We ran HSE06 on In2SeS2 in P-3m1 and found that its calculated band-gap energy is 1.00 eV.
When Cu<sub>2</sub>KLiSe<sub>2</sub> in P-3m1 is calculated with HSE06, the calculated band-gap energy is 1.49 eV.
We ran r2SCAN on Fe3Ge in Pm-3m and found that its mean atomic volume is 12.3 A^3/atom. In experiments on Fe3Ge (P63/mmc), the volume is 12.21 Å³/atom (diffraction).
We ran AM05+SOC on a tellurium atom occupying a lutetium lattice site in M'-type lutetium tantalate (substitution level 1/4) (remark: doubtful: the moment doesn't fit the electron count, so bands are partly filled on this k-mesh) and found that its net magnetic moment of the simulation cell (spin only) is 0.759 μB, its maximum spin magnetic moment on a single atom is 0.233 μB and its largest magnitude of the atomic orbital moment μ<sub>L</sub> is 0.027 μB.
When the (010) surface of LiVMoO6 in Cm is calculated with r2SCAN, the γ<sub>surf</sub> is 0.54 J/m^2.
We ran r²SCAN+rVV10 on Bi<sub>2</sub>SSc<sub>2</sub>Sr<sub>2</sub> in I4/mmm and found that its bulk elastic modulus is 50 GPa.
We ran HSE06+BSE on CaOF in C2/m and found that its binding energy E<sub>b</sub> of the lowest-energy direct exciton is 3.695 eV.
We ran r2SCAN on 2H-Co<sub>7</sub>Gd<sub>2</sub> and found that its NN Co–Co separation is 2.37 Å and its first-neighbor distance r(Gd–Co) is 2.91 Å.
When free holes in AgBaSe<sub>2</sub>TeY in Cmcm is calculated with r²SCAN+SOC, the thermopower S with 1e+18 carriers/cm³ at 300 K is 436 μV/K, the thermopower S with 1e+19 carriers/cm³ at 300 K is 246 μV/K, the thermopower S with 1e+20 carriers/cm³ at 300 K is 99 μV/K and the thermopower S with 1e+21 carriers/cm³ at 300 K is 27 μV/K.
We ran r2SCAN on Ca8AuGa2 in C2/m and found that its average Bader charge of Ca is 1.18 e, its average Bader charge of Au is -3.38 e and its average Bader charge of Ga is -3.04 e.
When UCoGa5 in P4/mmm (+3% uniaxial strain along [001]) is calculated with PBEsol, the lowest optical phonon frequency at Γ (imaginary shown as negative) is 105.5 1/cm.
When holes in Be2(BO3)(OH) in Pbca is calculated with HSE06+SOC, the thermopower S with 1e+18 carriers/cm³ at 900 K is 773 μV/K, the thermopower S with 1e+19 carriers/cm³ at 900 K is 575 μV/K, the thermopower S with 1e+20 carriers/cm³ at 900 K is 377 μV/K and the thermopower S with 1e+21 carriers/cm³ at 900 K is 187 μV/K.
When Rb2Fe(SO4)2·6H2O in P21/c is calculated with r²SCAN+U, the second-order elastic constant C<sub>46</sub> is 0.0 GPa.
When Mn<sub>3</sub>NbTa<sub>2</sub> in P4/mmm is calculated with r2SCAN, the shear elastic modulus is 121 GPa, the E-modulus is 312 GPa, the Poisson ratio (ν) is 0.29, the ρ is 12.1 g/cm^3, the bulk modulus under hydrostatic loading is 246 GPa and the universal anisotropy index (5G_V/G<sub>R</sub> + K<sub>V</sub>/K<sub>R</sub> − 6) is 0.57.
We ran HSE06 on a (110) slab of SRO (SrRuO<sub>3</sub>) in Cm (Sr-terminated, with O and Sr beneath, from the bulk band edges) and found that its E<sub>vac</sub> − E<sub>VBM</sub> is 3.32 eV.
When Ga<sub>2</sub>Sc<sub>8</sub>Ti in C2/m is calculated with r2SCAN, the relative change in magnetic moment per unit volumetric strain, (dM/M)/(dV/V) is 1.39 and the bulk modulus under hydrostatic loading is 65.2 GPa.